First-principles data

| Formula | Symmetry | Functional | PBEsol Reuss bulk modulus KR at room temperature [GPa] | lab value |
|---|---|---|---|---|
| tetragonal Al2Si5P3 | No. 119 | PBEsol, Reuss's bound at 300 K | 86.4 | - |
| K6Ba3P4 | R3m | PBEsol, Reuss's bound at 300 K | 20.6 | - |
| rock-salt LaAs | Fm-3m | PBEsol, Reuss's bound at 300 K | 69 | bulk modulus = 92 GPa |
| cubic HfCu4S4 | No. 215 | PBEsol, Reuss's bound at 300 K | 80.9 | - |
| rhombohedral Zr3Hf3N | No. 146 | PBEsol, Reuss's bound at 300 K | 122 | - |
| zirconium tin carbide MAX phase | No. 194 | PBEsol, Reuss's bound at 300 K | 135 | - |
| tetragonal Ag2CuY2 | No. 139 | PBEsol, Reuss's bound at 300 K | 78.2 | - |
| trigonal Na3AlF6 (sodium hexafluoroaluminate) | No. 163 | PBEsol, Reuss's bound at 300 K | 36.4 | - |
| tetragonal NbZrSi | No. 139 | PBEsol, Reuss's bound at 300 K | 156.8 | - |
| YbPd | Pm-3m | PBEsol, Reuss's bound at 300 K | 77.2 | bulk modulus = 47.18 GPa (295 K, high-pressure X-ray diffraction) |
| DyTaN2 | P63/mmc | PBEsol, Reuss's bound at 300 K | 261 | - |
| Cs2Nb3Tc3S6 | Pm | PBEsol, Reuss's bound at 300 K | 21 | - |
| H-phase AlTi2N | - | PBEsol, Reuss's bound at 300 K | 159 | bulk modulus = 169 GPa (MAX phase) |
| tetragonal OsU2C2 | No. 139 | PBEsol, Reuss's bound at 300 K | 212 | - |
| Li2AgBr3 | P-3m1 | PBEsol, Reuss's bound at 300 K | 28 | - |
| HfTiPt6 | P4/mmm | PBEsol, Reuss's bound at 300 K | 252.4 | - |
| orthorhombic HfThN3 | No. 55 | PBEsol, Reuss's bound at 300 K | 163.2 | - |
| hexagonal SnTi2 | No. 194 | PBEsol, Reuss's bound at 300 K | 119.2 | - |
| inverse perovskite PbBa3O | No. 221 | PBEsol, Reuss's bound at 300 K | 37 | - |
| orthorhombic Ni3Gd2B6 | No. 65 | PBEsol, Reuss's bound at 300 K | 188.2 | - |
| tetragonal AlHo2Ge2 | No. 127 | PBEsol, Reuss's bound at 300 K | 81.4 | - |
| hexagonal CdCaGe | No. 189 | PBEsol, Reuss's bound at 300 K | 52 | - |
| tetragonal Al6Au2Ba2Si3 | No. 107 | PBEsol, Reuss's bound at 300 K | 73.3 | - |
| rock-salt terbium bismuthide | - | PBEsol, Reuss's bound at 300 K | 57.9 | - |